Computed values

1. hcp Re (P63/mmc), +1.2% biaxial strain in the (0001) plane: PBE volume 15.2 Å³/atom; vs lab value: unstrained Re (P63/mmc): volume 14.71 Å³/atom (diffraction)
2. CdCo$_{3}$S$_{4}$ (P$\bar{4}$3m, no. 215): r²SCAN density 4.38 g/cm³, energy above competing phases 48 meV/atom, cohesive energy 3.92 eV/atom
3. YCuPb (P6$_{3}$mc, no. 186): phonons alone in PBEsol, at 300 K mean free path of electrons at 300 K 27.5 nm
4. fluorite-type AuGa$_{2}$, at a pressure of 5 GPa: WC lowest optical phonon at the zone centre (negative if imaginary) 162.1 cm⁻¹
5. BaCaSnS$_{4}$ (I$\bar{4}$, no. 82): PBE volume 29.9 Å³/atom
6. LaNiSb$_{2}$ (P4/nmm, no. 129), (102) slab, spin-unpolarized: r2SCAN+rVV10 surface energy 0.94 J/m2
7. calcite-type MgCO$_{3}$: HSE06 calculated least direct gap 7.77 eV, density 3.00 g/cm³, energy above competing phases -124 meV/atom; vs lab value: density 3.009 g/cm³ (calcite type, 298 K, X-ray density)
8. SmRhIn$_{5}$ (P4/mmm, no. 123): r²SCAN (remark: 4f moments left out) net magnetic moment 0.00 μB/atom
9. TlMgGaO$_{4}$ (R3m, no. 160): r²SCAN density 7.05 g/cm³, energy above competing phases 40 meV/atom, cohesive energy 4.43 eV/atom
10. AcAlN$_{2}$ (I$\bar{4}$2d, no. 122): r2SCAN+rVV10 density 7.87 g/cm³, cohesive energy 5.67 eV/atom
11. Li$_{3}$Zn$_{2}$SbO$_{6}$ (C2/m, no. 12): r²SCAN density 5.31 g/cm³, energy above competing phases 12 meV/atom, cohesive energy 4.13 eV/atom
12. brownmillerite Sr$_{2}$In$_{2}$O$_{5}$ (Ima2, no. 46), +1.6% axial strain in the [100] direction: PBEsol energy relative to the unstrained cell 1.131 meV/atom, uniaxial stress, positive in tension 1.631 GPa
13. CrUS$_{3}$ (Pnma, no. 62): r²SCAN density 6.48 g/cm³, energy above competing phases -16 meV/atom, cohesive energy 5.07 eV/atom, states at Fermi level 0.61 per eV per atom; vs lab value: density 6.5 g/cm³ (ScYS3 type, single crystal, directly measured, not X-ray density)
14. KCu$_{4}$P$_{2}$ (R$\bar{3}$m, no. 166): r2SCAN+rVV10 net magnetic moment 0.00 μB/atom
15. Sr2CrO4 (Fd-3m): r2SCAN+U net magnetic moment 0.29 μB/atom
16. InBN2 (P-4m2), -2% biaxial strain in the (001) plane: HSE06@PBE calculated smallest direct gap 1.914 eV
17. TbPt₂Ge (terbium platinum germanide) (Pnma): PBE volume 18.7 Å³/atom
18. BGaP$_{2}$ (R3m, no. 160): r²SCAN bulk modulus 113 GPa
19. antifluorite Li$_{2}$S, (111) biaxial strain, ε = +1.2%: HSE06@PBE calculated band gap 4.29 eV
20. YIrP (Pnma, no. 62): r2SCAN, from the optical spectrum plasma energy of the free electrons 2.96 eV
21. HfZrSeS5 (Pm): HSE06 calculated least direct gap 1.40 eV
22. Cr(OH)$_{2}$F·H$_{2}$O (P2$_{1}$, no. 4): r2SCAN+U+rVV10 density 2.75 g/cm³, energy above competing phases 49 meV/atom
23. MoS$_{2}$ grown in a hydrogen ambient (10^−4 bar, 1100 °C, anion share 1) with Ta at a doping level of 10^18.5 cm⁻³ and given a post-growth anneal at 675 °C: r2SCAN (remark: hydrogen from H2 or its compound with the anion, whichever gives it the lower chemical potential) log10 of the holes per cm³ 18.02, log10 of the solubility per cm³ 20.65, supersaturation -1.08 eV
24. TiPtSi (F-43m): PBEsol density 9.038 g/cm³, mean distance to the nearest neighbour 2.529 Å, lattice constant a 5.840 Å, mean distance from the Si site to its 4 nearest neighbours 2.529 Å
25. K$_{2}$MoBr$_{6}$ (P4/mnc, no. 128): r2SCAN+rVV10 calculated least direct gap 0.27 eV
26. Fe2O3 (Pna21): r2SCAN+U volume 10.7 Å³/atom; vs lab value: volume 10.56 Å³/atom (diffraction)
27. barium monoferrite (BaFe$_{2}$S$_{4}$): r2SCAN linear response, mean field mean-field Néel temperature by linear response 2170 K
28. Sr(OH)F (Pmn2$_{1}$, no. 31): HSE06 calculated least direct gap 6.45 eV
29. AlSb: HSE06@PBE calculated smallest direct gap 2.198 eV; vs lab value: smallest direct gap 2.39 eV (extrapolated to 0 K)
30. CdGa$_{2}$Se$_{4}$ (I$\bar{4}$, no. 82), same cell size and shape as CdGa$_{2}$S$_{4}$: LDA hole mass (harmonic mean over directions) 0.211 m_e
31. Mg$_{2}$PbP$_{2}$ (P6$_{3}$/mmc, no. 194): r²SCAN volume 22.9 Å³/atom
32. monoclinic NbMo₂ReS₈ (Pm), atomically thin sheet, 2-layer slab: rev-vdW-DF2 (remark: doubtful) surface ionization energy 5.23 eV